DFT results

PET-MAD-S 1.6 (machine-learned potential) gives Cs4Li4PoTe3 [I4mm] an elastic constant C44 of 6.96 GPa, a Poisson's ratio (Hill average) of 0.263, a longitudinal speed of sound in a polycrystal of 2.589 km/s, a transverse speed of sound in a polycrystal of 1.467 km/s and an elastic Debye temperature of 147.5 K.
sX-LDA predicts that AlSb [P42/mnm, #136] (remark: without LO-TO splitting) has a highest zone-center phonon of 344 cm-1. As measured, AlSb (F-43m) has a highest zone-centre phonon of 319 cm⁻¹ (infrared reststrahlen reflectivity).
r2SCAN meta-GGA gives BaMgCuGa [R3m] a volume of 26.5 Å³/atom.
r2SCAN+rVV10 predicts that C6H8N4O2 [P21/c, #14] has a field gradient Vzz (O) of -14.9 ×10²¹ V/m², a field gradient's asymmetry (O) of 0.21, a quadrupole coupling size (O) of 9.23 MHz and a highest NQR line (O) of 2.74 MHz.
r2SCAN meta-GGA gives hexagonal Ni2P a permittivity at 633 nm (ε2) of 17.
TM gives CaAu2Si2 [I4/mmm] a density of states within about 0.2 eV of the Fermi level of 0.275 states/eV per atom.
r2SCAN+rVV10 predicts that AgInSnSe4 [I-4] has a field gradient Vzz (Sn) of -2.00 ×10²¹ V/m², a field gradient's asymmetry (Sn) of 0.00, a field gradient Vzz (Se) of -24.3 ×10²¹ V/m² and a field gradient's asymmetry (Se) of 0.86.
HSE06 hybrid DFT predicts that the (11-20) surface of Ba2Pt [R-3m] (9.0 Å film) has a theoretical band gap of 0.00 eV.
r2SCAN meta-GGA predicts that Zr2Co2Pd [P4/mbm, #127] has a states at the Fermi level of 0.60 per eV per atom.
r2SCAN meta-GGA gives LaSc3Ag2 [P4/mmm, #123] a nearest neighbours (Sc–Ag) of 2.95 Å and a nearest neighbours (La–La) of 3.45 Å.
r2SCAN meta-GGA predicts that Ce3PdPt2Sn3 [P-62m] has a field gradient's asymmetry (Pd) of 0.00, a field gradient Vzz (Sn) of 10.0 ×10²¹ V/m² and a field gradient's asymmetry (Sn) of 0.45.
HSE06 + SOC predicts that conduction electrons in wurtz-stannite AgCd2GaSe4 has a Seebeck coefficient at 900 K (doping 1e+18 per cm³) of -370 μV/K, a Seebeck coefficient at 900 K (doping 1e+19 per cm³) of -186 μV/K and a Seebeck coefficient at 900 K (doping 1e+20 per cm³) of -63 μV/K.
r2SCAN meta-GGA gives Pt2ZrAl [Pnma] a colour CIELAB (L*) of 77, a colour CIELAB (a*) of 2, a colour CIELAB (b*) of 2 and a colour CIELAB (C*) of 2.
HSE06 hybrid DFT predicts that YNi2Si2 [I4/mmm] (remark: without LO-TO splitting) has a highest zone-center phonon of 383 cm-1.
r2SCAN+rVV10 gives RbLiTlI3 [P21/m, #11] a mean Bader basin volume (Rb) of 30.1 Å³, a mean Bader basin volume (Li) of 4.2 Å³, a mean Bader basin volume (Tl) of 32.9 Å³ and a mean Bader basin volume (I) of 56.0 Å³.
r2SCAN+rVV10 gives Dy4BIBr4 [C2/m, #12] a formation energy of -1.58 eV/atom.
r2SCAN+rVV10 gives KAgHfCl6 [P-31c, #163] a shear modulus of 5.0 GPa, a Young's modulus of 13.6 GPa, a Poisson ratio of 0.37, a density of 3.48 g/cm³, a hydrostatic bulk modulus of 15.4 GPa and a universal anisotropy index of 5.6.
r2SCAN meta-GGA predicts that double perovskite Ba2LuIrO6 has a field gradient Vzz (Ba) of 0.00 ×10²¹ V/m², a field gradient Vzz (Lu) of 0.00 ×10²¹ V/m², a field gradient Vzz (Ir) of 0.00 ×10²¹ V/m², a field gradient Vzz (O) of 7.32 ×10²¹ V/m², a field gradient's asymmetry (O) of 0.00 and a quadrupole coupling size (O) of 4.53 MHz.
r2SCAN meta-GGA predicts that ScAg2 [Cmcm, #63] has a field gradient Vzz (Sc) of 0.73 ×10²¹ V/m², a field gradient's asymmetry (Sc) of 0.46, a quadrupole coupling size (Sc) of 3.89 MHz and a highest NQR line (Sc) of 0.816 MHz.
HSE12s gives the (110) face of monoclinic wolframite ScNbO4 (slab thickness = 11.0 Å) a surface ionization energy of 7.67 eV.
HSE06 hybrid DFT predicts that Cs2NaCu2Cl6 [C2/m, #12] has a sizes of the largest moments within atomic spheres (Cu) of 0.35 μB.
HSE06 hybrid DFT gives inverse spinel NiAl2O4 [Imma, #74] a theoretical widest gap near the Fermi level of 4.934 eV, a theoretical gap between filled and empty levels of 4.934 eV and a largest spin moment on one atom of 1.687 μB. When NiAl2O4 (spinel, Fd-3m) is measured, the optical gap is 3.34 eV (ceramic, 298 K, UV-Vis absorption).
r2SCAN+U shifted to the HSE06 gap predicts that Ag2Mn2Fe(PO4)3 [C2, #5] has a theoretical onset above band gap of 0.07 eV, an onset of direct absorption at 10 per μm of 5.12 eV, a direct absorption at 589 nm of 5.2 per μm and an efficiency of an ideal solar cell 0.5 μm thick by direct absorption of 23.3 %.
GGA-PBEsol gives Al5N3As2 [C2, #5] a shear modulus (Hill average) of 66.29 GPa, a Young's modulus (Hill average) of 169.7 GPa, a Poisson's ratio (Hill average) of 0.280, a Vickers hardness (empirical estimate) of 10.01 GPa and a longitudinal speed of sound in a polycrystal of 7.558 km/s.